* rock-salt HfC in Fm-3m: DFT-PBE D(E) averaged from about 0.2 eV below to about 0.2 eV above E<sub>F</sub> 0.142 states/eV per atom, free-carrier plasma energy averaged over all directions 3.542 eV, (ρλ)_avg over directions 27.33 10⁻¹⁶ Ω m²
* monoclinic MgBeB<sub>2</sub>O<sub>5</sub> in P2<sub>1</sub>/c: DFT-r2SCAN heat of formation -2.77 eV atom⁻¹
* Zn3Se2Br2 in P-4m2: r2SCAN+rVV10 conduction-band effective mass 0.21 mₑ
* Hf2Sb in C2/m: r2SCAN+rVV10 density 11.90 g/cm^3, energy of cohesion 5.82 eV atom⁻¹, density of states at the Fermi level 0.42 per eV per atom
* Ca3BN3 in P4/mmm, -1.2% biaxial strain in the (001) plane: MS2 calculated band gap E<sub>g</sub> 0.47 eV
* C54 TiSi<sub>2</sub> in Fddd: PW91 (remark: doubtful: it includes the strain energy of another functional's geometry) heat of formation -0.50 eV atom⁻¹ [experiment: formation enthalpy = -170.9 kJ/mol (powder, high-temperature calorimetry)]
* orthorhombic PbPt<sub>2</sub>O<sub>6</sub> in Pmn2<sub>1</sub>: DFT-r2SCAN density 9.94 g/cm^3, formation energy with respect to competing phases 42 meV per atom, energy of cohesion 4.17 eV atom⁻¹
* hexagonal-diamond Ge in P6<sub>3</sub>/mmc: DFT-PBEsol lowest zone-center optical phonon frequency (negative if imaginary) 50.13 cm-1
* YHf2H6 in I4/mmm: DFT-r2SCAN magnetization M 0.00 μ_B/atom
* chalcopyrite CdGeP<sub>2</sub> in I-42d: GLLB-SC calculated difference between the direct and fundamental band gaps (GLLB-SC) 0.00 eV
* YGaAlN3 in Cm: DFT-r2SCAN orientationally averaged effective hole mass (harmonic average) 1.176 mₑ
* monoclinic Sc<sub>4</sub>BCl<sub>5</sub> in C2/m: DFT-PBEsol heat of formation -1.74 eV atom⁻¹
* rhombohedral BiSbSe<sub>3</sub> in R3m, two-dimensional structure, N = 2 layers: PET-OMat-S+D3(BJ) (machine-learned potential) cleaving energy 0.37 J m⁻²
* monoclinic (C<sub>3</sub>N<sub>3</sub>Cl<sub>3</sub>)(Cl<sub>2</sub>)<sub>2</sub> in Cm: r2SCAN+D4 density 2.06 g/cm^3, formation energy with respect to competing phases 123 meV per atom
* α-quartz SiO2 in P3121: HSE06@PBE calculated band gap E<sub>g</sub> 7.67 eV [experiment: band gap = 9.0 eV (quartz, approximate)]
* orthorhombic Sc<sub>2</sub>B<sub>3</sub>C<sub>5</sub> in Pmc2<sub>1</sub>: DFT-PBE density 3.34 g/cm^3, energy of cohesion 7.05 eV atom⁻¹, density of states at the Fermi level 0.21 per eV per atom
* GaTeBr in Pnnm: r2SCAN+D4 magnetization M 0.00 μ_B/atom
* Na2LiAl2P3 in C2221: DFT-r2SCAN magnetization M 0.00 μ_B/atom
* MgTa3H8 in Pm-3m: DFT-r2SCAN heat of formation -0.08 eV atom⁻¹
* LuAuBi in P63/mmc: DFT-r2SCAN density 12.61 g/cm^3, formation energy with respect to competing phases 122 meV per atom, energy of cohesion 3.99 eV atom⁻¹, density of states at the Fermi level 0.08 per eV per atom
* cubic CdHfF<sub>6</sub> in Fm-3m: DFT-HSE06 average volume per atom 19.0 Å³ per atom
* tetragonal LiB<sub>3</sub>O<sub>5</sub> in I-42d: DFT-r2SCAN density 1.71 g/cm^3, formation energy with respect to competing phases 3 meV per atom, energy of cohesion 6.40 eV atom⁻¹ [experiment: LiB3O5 (Pna21): density = 2.47 g/cm³ (single crystal, X-ray density, X-ray diffraction)]
* rhombohedral Tl<sub>2</sub>SnSeS in R3m: r2SCAN+rVV10 density 7.46 g/cm^3, energy of cohesion 3.21 eV atom⁻¹, density of states at the Fermi level 0.024 per eV per atom
* Sr5Co2Fe2O11 in I4/mmm: r2SCAN+U heat of formation -2.32 eV atom⁻¹